Calculated properties

Ti₂GeN (space group R3̄m) by HSE06 (remark: without LO-TO splitting) => highest Γ-point phonon frequency 623 1/cm
RaIrNiSe₆ (space group P6̄m2) by PET-MAD-S 1.6 (machine-learned potential) (remark: doubtful: it relaxed to a cell whose proportions differ from the given one's by over 8%; without LO-TO splitting) => highest Γ-point phonon frequency 236 1/cm
VCrB2 (space group Amm2) by HSE06 (remark: without LO-TO splitting) => highest Γ-point phonon frequency 800 1/cm
Cd2HgZnTe4 (space group Cm) by PET-OMat-S (machine-learned potential) (remark: without LO-TO splitting) => highest Γ-point phonon frequency 160 1/cm
Al₆W₅Ru (space group Immm) by PET-OMat-S (machine-learned potential) (remark: without LO-TO splitting) => highest Γ-point phonon frequency 348 1/cm
KSbO3-type La₃Ir₃O₁₁ by r2SCAN (remark: without LO-TO splitting) => highest Γ-point phonon frequency 642 1/cm
RhCoZnAl (space group F4̄3m) by PBEsol (remark: without LO-TO splitting) => highest Γ-point phonon frequency 322 1/cm
Cs₂Tl₈Al₁₀HfGe₉O₄₀ (space group P1) by HSE06 (remark: without LO-TO splitting) => highest Γ-point phonon frequency 977 1/cm
NbNi₂Si₂ (space group I4/mmm) by PET-OMAD-S (machine-learned potential) (remark: without LO-TO splitting) => highest Γ-point phonon frequency 540 1/cm
Pb₃SnTe₄ (space group P4/mmm) by r²SCAN+rVV10 (remark: has imaginary modes; without LO-TO splitting) => highest Γ-point phonon frequency 110 1/cm [experiment: Sn0.25Pb0.75Te (alloy, Fm-3m): highest zone-centre phonon 35.7 cm⁻¹ (film, 300 K, infrared reflectivity)]
LiAgV₂O₄F₄ (space group P2/c) by r2SCAN (remark: without LO-TO splitting) => highest Γ-point phonon frequency 977 1/cm
B1 LiBr by r2SCAN (remark: without LO-TO splitting) => highest Γ-point phonon frequency 159 1/cm [experiment: LiBr (Fm-3m): highest zone-centre phonon 170 cm⁻¹ (film, far-infrared transmission)]
LiMoOsAl (space group F-43m), +1.2% biaxial strain in the (001) plane by PET-OMat-S (machine-learned potential) (remark: without LO-TO splitting) => highest Γ-point phonon frequency 460 1/cm
BaWPO₆ (space group P312) by MACE-MPA-0 (machine-learned potential) (remark: without LO-TO splitting) => highest Γ-point phonon frequency 734 1/cm
Ag₄Hg (space group Immm) by PET-MAD-S 1.6 (machine-learned potential) (remark: without LO-TO splitting) => highest Γ-point phonon frequency 141 1/cm
Sc₂Pd₃ZnSi₄ (space group P4̄m2) by r2SCAN (remark: without LO-TO splitting) => highest Γ-point phonon frequency 396 1/cm